We ran DFT (r2SCAN) on beta-Mg2Si and found that its formation energy is -0.20 eV/atom. When Mg2Si (Fm-3m) is measured, the formation enthalpy is -67 kJ/mol.

When NaTbMgZr2B5 [P-3, No. 147] is calculated with r2SCAN+rVV10, the formation energy is -0.73 eV/atom.

We ran rev-vdW-DF2 on Nb2Pt2Se5Te3 [Pm, No. 6] and found that its formation energy is -0.47 eV/atom.

When MgCo6As3P [P-6m2, No. 187] is calculated with DFT (r2SCAN), the formation energy is -0.29 eV/atom.

We ran RPBE on CuN3 [I41/a] and found that its formation energy is 0.64 eV/atom. As measured, CuN3 (I41/a) has a formation enthalpy of 281.2 kJ/mol, or 0.7286 eV/atom.

When AuNO3 [Cmcm, No. 63] is calculated with DFT (r2SCAN), the formation energy is -0.09 eV/atom.

We ran RPA@r2SCAN on YSi2 (yttrium silicide) [P6/mmm, No. 191] and found that its formation energy is -0.50 eV/atom.

We ran DFT (r2SCAN) on ScAu5 intermetallic [Cmmm, No. 65] and found that its formation energy is -0.41 eV/atom.

We ran DFT (r2SCAN) on ScPtBe intermetallic [Cmcm, No. 63] and found that its formation energy is -0.92 eV/atom.

When CoAu2SnIn intermetallic [P3m1, No. 156] (FM) is calculated with TM, the formation energy is -0.02 eV/atom.

We ran DFT (r2SCAN) on Li2BaY2Sc2Te6 [R-3m] and found that its formation energy is -1.43 eV/atom.

We ran DFT-PBEsol on Ta4ReSi2As [I4/mcm] and found that its formation energy is -0.49 eV/atom.

When TiBO3 [C2/c, No. 15] is calculated with r2SCAN+U, the formation energy is -2.96 eV/atom.

We ran DFT (r2SCAN) on BaPt5Au7 intermetallic [Imm2, No. 44] and found that its formation energy is -0.23 eV/atom.

When NaSrPt6B2 (sodium strontium platinum boride) [P6/mmm, No. 191] is calculated with DFT (r2SCAN), the formation energy is -0.62 eV/atom.

When Ti2PtZn intermetallic [I4/mmm, No. 139] is calculated with DFT (r2SCAN), the formation energy is -0.61 eV/atom.